1. SrRh₂Ga (space group R3̄m): DFT-r2SCAN nearest neighbours (Rh–Ga) 2.51 Å, nearest neighbours (Sr–Rh) 3.16 Å, nearest neighbours (Sr–Ga) 3.27 Å
2. K₂MgTe₂ (space group Ibam), in the unit cell of K₂CdTe₂: DFT-PBEsol calculated band gap 2.3 eV
3. TaTi₂SiC₄ (space group P3m1), -2.4% [0001] uniaxial strain, lateral dimensions fixed: DFT-r2SCAN lowest optical phonon at the zone centre (negative if imaginary) 83.56 cm⁻¹
4. Cu2MgSiSe2S2 (space group Fmm2), Cu vacancy: DFT-HSE06 transition level above valence band (0/-1) 0.14 eV, transition level below conduction band (0/-1) 2.27 eV
5. Ru₃AuAl₄ (space group Pmmm): DFT-PBEsol elastic Debye temperature 488.0 K
6. Pt₇SnP₂ (space group I4/mmm): DFT-r2SCAN states at the Fermi level per eV per atom of its element (Pt 5d) 0.18, states at the Fermi level per eV per atom of its element (Sn 5s) 0.057, states at the Fermi level per eV per atom of its element (Sn 5p) 0.16, states at the Fermi level per eV per atom of its element (P 3p) 0.20
7. K₂VBr₄Cl₂ (space group C2/m): r2SCAN+U+rVV10 Neel temperature 1.7 K, mean field temperature 3.9 K, Curie Weiss temperature -3.7 K, magnon bandwidth 2.1 meV, fastest magnon speed 1.7 km/s
8. Pt₆Ga₈Al (space group R3̄): DFT-r2SCAN formation energy -0.7 eV/atom
9. C15 YIr₂: DFT-PBEsol volume 18 Å³/atom; vs experiment: volume 17.75 Å³/atom (diffraction)
10. SnGeBi₂Se₅ (space group R3m): rVV10 (remark: without LO-TO splitting) highest zone-center phonon frequency 186 cm-1
11. Eu2AgSi3 (space group Fddd): DFT-r2SCAN (remark: metallic, and in good metals electrons carry most of the heat) bulk over shear modulus 1.36, longitudinal sound speed 4.64 km/s, transverse sound speed 2.83 km/s, mean sound speed 3.12 km/s, Debye temperature 331 K, minimum lattice thermal conductivity 0.72 W/(m K)
12. non-crystalline (SnO₂)₀.₇₉₄(ZnO)₀.₁₄₈(In₂O₃)₀.₀₅₈: r2SCAN+rVV10 (remark: a learned potential made the glass) density 6.59 g/cm³
13. Fr₂AgCl₇ (space group I4/mmm): r2SCAN+rVV10 nearest neighbours (Cl–Cl) 2.29 Å, nearest neighbours (Ag–Cl) 2.33 Å, nearest neighbours (Fr–Cl) 3.77 Å
14. Cu₂InAlSe₄ (space group I4̄), silicon-for-aluminum substitution, in the growth limit that most favours this defect: r2SCAN with HSE06 band edges formation energy with Fermi level at valence band top (charge +1) -0.31 eV, formation energy with Fermi level at valence band top (charge 0) 1.15 eV, formation energy with Fermi level at valence band top (charge -1) 3.14 eV
15. Rb₃PuF₆ (space group C2): DFT-r2SCAN electron density of states mass 24 m_e, effective density of conduction states at 300 K 2.9e+21 per cm³, distance to the next conduction band of its spin 0.03 eV, distance to the conduction bottom of the other spin 0.35 eV, hole density of states mass 28 m_e, effective density of valence states at 300 K 3.7e+21 per cm³
16. PbThI₆ (space group P3̄1c): r2SCAN+rVV10 electrons per atom (filled shells, I 5p) 5.2, band centre from the valence band top (filled shells, I 5p) -1.42 eV
17. Cu4InGa (space group C2/m): DFT-r2SCAN reflectance (450 nm) 61 %, reflectance (550 nm) 61 %, reflectance (633 nm) 60 %, reflectance (650 nm) 61 %
18. La₃MnO₆ (space group Cmc2₁): r2SCAN+U and HSE06 elastic constant (C44) 36.5 GPa, elastic constant (C55) 45.5 GPa, elastic constant (C66) 33.0 GPa
19. 1L-GeSe/1L-PtSe₂: r2SCAN+rVV10 with HSE06 band edges (remark: this method failed a lab check: barrier for holes) hole barrier from the lower sheet into the upper -0.701 eV
20. (101) YSc₂Ir₃ surface (space group P4/mmm), film thickness 12.3 Å: DFT (LDA) (remark: doubtful) density of states within about 0.2 eV of the Fermi level 0.499 states/eV per atom
21. PdZr6N4 (space group Cmcm): DFT-r2SCAN width of hyperbolic range 0.00 eV, mean interband ε2 from 800 to 2500 nm 44
22. Cd4S3Se (space group Cm): TM median energy of the optical transitions 5.349 eV
23. Pd(111) in contact with Li₂SiO₃(100) (lithium metasilicate structure): r2SCAN+rVV10 (remark: this method failed a lab check: a work of adhesion's change between two substrates) work of separation 0.67 J/m², work of adhesion (at most twice the metal's surface energy) 0.67 J/m², contact angle 130 degrees
24. (100) BaAu₂(SO₄)₄ surface (space group C2/m), terminated by 2 O, with S₂O₂ beneath: DFT-r2SCAN outer atoms move out from slab middle (O) -0.03 Å
25. wurtsalt ZnZrN₂: r2SCANh calculated least direct gap 3.85 eV, calculated band gap with spin-orbit coupling 3.17 eV, density 6.27 g/cm³, energy above competing phases -60 meV/atom
26. BiAsSe₃ (space group R3m): DFT-HSE06 calculated least direct gap 0.82 eV, calculated band gap with spin-orbit coupling 0.52 eV
27. K2PtBr4 (space group P4/mmm): r2SCAN+rVV10 isochoric specific heat at 298 K 0.286 J/(g K)
28. MgInGaSe₄ (space group I4̄): r2SCAN and r2SCAN+rVV10 (remark: signs depend on the cell's orientation) ions' part of the Pockels coefficient (r63) -0.53 pm/V, ions' part of the Pockels coefficient (r41) -0.04 pm/V, ions' part of the Pockels coefficient (r13) -0.02 pm/V, ions' part of the Pockels coefficient (r51) -0.07 pm/V
29. LiAgGa2Sn2Se8 (space group Imm2): PET-OMAD-S (machine-learned potential) bulk modulus 54 GPa
30. NaGaTe₂ (space group I4/mcm): DFT-r2SCAN electronic permittivity by r2SCAN 8.06
31. In₆AlP₃As₄ (space group R3m), at a pressure of 3 GPa: SevenNet-l3i5 (machine-learned potential) volume 21 Å³/atom
32. (0001) Fr₂ThI₆ surface (space group P3̄m1), film thickness 13.7 Å: DFT-PBEsol calculated band gap 3.2 eV